First-principles data

When Hf3RhSb2Zr3 in P-62m is calculated with PET-MAD-S 1.6 (machine-learned potential), the lowest zone-center optical phonon frequency (negative if imaginary) is 80.26 cm^-1.

When C3Nb2S2Ta2 in P-3m1 is calculated with r2SCAN+D4, the shear modulus G is 67 GPa and the modulus of elasticity in tension is 167 GPa.

When B2Ba3O12Ti3 in P-62m ((0001) plane strained biaxially by -0.8%) is calculated with r2SCAN meta-GGA, the average volume per atom is 12.7 Å^3/atom. Experimentally, unstrained B2Ba3O12Ti3 (P-62m) has a volume of 13.03 Å³/atom (diffraction).

We ran r2SCAN with HSE06's shift on amorphous Sb56Te29Se15 (remark: a learned potential made the glass) and found that its n(1550 nm) is 5.158.

When Be2Ru in Fd-3m is calculated with r2SCAN meta-GGA, the shear modulus G is 140 GPa and the modulus of elasticity in tension is 345 GPa.

When LaF3 in P-3c1 (at 300 K) is calculated with r2SCAN meta-GGA, the Λ_median of heat-carrying phonons is 7.1 nm, the median velocity of the phonons responsible for heat conduction is 2.3 km/s and the median relaxation time τ of the heat carriers is 3.2 ps.

When GeSiTi in Fdd2 is calculated with r2SCAN meta-GGA, the net magnetization is 0.00 μ_B/atom.

When AuInTi in F-43m is calculated with PET-OMAD-S+D3(BJ) (machine-learned potential), the average volume per atom is 19.7 Å^3/atom.

We ran r2SCAN meta-GGA on Hf3MgN6Sc2 in C2/m and found that its avg. Bader charge (Mg) is 1.72 e, its avg. Bader charge (Sc) is 1.79 e, its avg. Bader charge (Hf) is 2.21 e and its avg. Bader charge (N) is -1.99 e.

When NaAuBaTeSe in P2 (-1.6% uniaxial strain along [010]) is calculated with r2SCAN meta-GGA, the lowest zone-center optical phonon frequency (negative if imaginary) is 36.48 cm^-1, the ⟨ε_∞⟩ is 5.392 and the directionally averaged long-wavelength refractive index is 2.322.

When AgAlIn4Se8 in P-42m is calculated with DFT (PBEsol), the G_H is 15.16 GPa, the Young's modulus (Voigt–Reuss–Hill average) is 38.88 GPa, the C11 is 46.08 GPa, the C12 is 27.23 GPa and the C13 is 22.05 GPa.

When AuMg4Tl in I422 is calculated with PET-OMat-S (machine-learned potential), the lowest zone-center optical phonon frequency (negative if imaginary) is 50.30 cm^-1.

We ran r2SCAN+rVV10 on AlS3Si in P-31m (at a temperature of 600 K) and found that its lattice thermal conductivity κ_L is 6.1 W/m-K, its isotope-pure lattice thermal conductivity (LTC) is 6.1 W/m-K, its lattice thermal conductivity including grain-boundary scattering (100 nm grains) is 4.6 W/m-K, its lattice thermal diffusivity α_L is 3.0 mm²/s, its isochoric volumetric heat capacity is 2.01 MJ/(m³ K) and its anharmonic phonon linewidth as a percentage of phonon frequency (weighted by heat capacity) is 2.8.

When interstitial H (H_{i}) in lithium borocarbide in P63/mmc is calculated with r2SCAN, against HSE06's band edges, the donor depth below E_c is 0.32 eV, the acceptor ionization energy is 1.30 eV, the depth of the defect's deepest level from the nearer band edge is 0.32 eV and the defect formation energy of interstitial hydrogen in the +1 charge state for E_F at the top of the valence band is 1.09 eV.

We ran r2SCAN+rVV10 on Si2CN4(100) [Aea2] on a CaCl2(010) [Pnnm] substrate and found that its work of separation is 0.619 J m-2, its smallest cross-interface atomic separation is 2.15 Å and its interfacial dipole shift is 0.177 eV.

When C14H14O3 in P-1 is calculated with HSE06 hybrid DFT, the theoretical E_g^dir is 2.84 eV and the theoretical E_g^SOC is 2.84 eV.

We ran r2SCAN meta-GGA on MgPdRuSc in P4mm and found that its ε″ (interband, 0.5 eV) is 65, its ε″ (interband, 0.75 eV) is 44, its ε″ (interband, 1 eV) is 24, its ε″ (interband, 1.25 eV) is 22, its ε″ (interband, 1.5 eV) is 35 and its ε″ (interband, 2 eV) is 14.

We ran DFT (PBEsol) on S2Se2Sn7Te3 in R-3m ((0001) plane strained biaxially by -1.2%) and found that its ΔE vs. the undeformed cell is 1.880 meV per atom and its mean in-plane stress (negative in compression) is -0.832 GPa.

We ran DFT (PBEsol) on Cu8NiRu3 in P-3m1 and found that its lowest zone-center optical phonon frequency (negative if imaginary) is 105.0 cm^-1.

When C12H12Br2CdN4O6 in Fdd2 is calculated with r2SCAN+rVV10, the splitting of the top two valence bands is 0.00 eV.

We ran B3LYP on Cd15Se16Zn in Im-3m and found that its ΔH_f is -0.56 eV atom⁻¹.

When zinc-blende magnesium sulfide is calculated with HSE06+D3, the theoretical E_g^dir is 4.73 eV, the D_calc is 2.14 g/cm3 and the formation energy with respect to competing phases is 116 meV per atom. As measured, MgS (Fm-3m) has a density of 2.68 g/cm³ (pycnometry).

We ran r2SCAN with HSE06 band edges on an As antisite on the Ti site (As_{Ti}) in titanium pyroarsenate in C2/c (at the allowed chemical potentials that minimize its formation energy) (remark: further charges may be stable) and found that its formation energy at the VBM for charge state +1 is -2.02 eV, its formation energy at the VBM for charge state 0 is 1.34 eV and its formation energy at the VBM for charge state -1 is 4.53 eV.

When SrRh6Sn3Bi in P-6m2 is calculated with r2SCAN-L (remark: doubtful: it includes the strain energy of another functional's geometry), the ΔH_f is -0.38 eV atom⁻¹.

We ran r2SCAN meta-GGA on Br8Cd3Sr in R-3m and found that its bandgap (r2SCAN, SOC not included) is 3.37 eV.

We ran r2SCAN meta-GGA on yttrium orthoaluminate in R-3c and found that its Y-site V_zz is 9.04 ×10²¹ V/m², its EFG asymmetry parameter η at the Y site is 0.00, its Al-site V_zz is 0.34 ×10²¹ V/m², its EFG asymmetry parameter η at the Al site is 0.00, its Al quadrupolar coupling constant C_Q (absolute value) is 1.21 MHz and its highest nuclear quadrupole resonance frequency of aluminum is 0.364 MHz.

We ran r2SCAN meta-GGA on O6ScY3 in Ia-3 and found that its average linear CTE at 100 K is 2.4 ppm/°C, its average linear CTE at 200 K is 5.8 ppm/°C, its average linear CTE at 300 K is 7.3 ppm/°C, its average linear CTE at 400 K is 8.0 ppm/°C, its average linear CTE at 500 K is 8.4 ppm/°C and its average linear CTE at 700 K is 8.8 ppm/°C.

When AgIrS2 in P63/mmc is calculated with r2SCAN meta-GGA, the convex hull distance ΔE_hull is 0.0 meV per atom, the cohesive energy E_c is 4.37 eV atom⁻¹, the D_calc is 7.71 g/cm3 and the SOC-corrected formation energy is -0.395 eV atom⁻¹.

We ran DD-RSH-CAM on an O vacancy (V_{O}) in pyroxene CaGe2O6Zn (on the 8f position with (x, y, z) = (0.14, 0.26, 0.66)) (remark: further charges may be stable) and found that its (0/+2) CTL above the VBM is 4.02 eV and its (0/+2) CTL below the CBM is 2.33 eV.

We ran r2SCAN meta-GGA on PScTi in P4/nmm and found that its T_C is 55 K, its mean-field ordering temperature is 73 K, its Weiss temperature θ_W is 66 K and its magnon bandwidth is 253 meV.

When GeNi2Sn in Pbcm is calculated with r2SCAN meta-GGA, the L* value is 79, the CIELAB red-green coordinate a* is -2, the CIELAB b* is 6 and the colour coordinate C* (CIELAB) is 6.

We ran r2SCAN meta-GGA on CFe2Ge2Zr2 in C2/m and found that its ρλ figure of merit along the worst transport axis is 38.0 ×10⁻¹⁶ Ω m².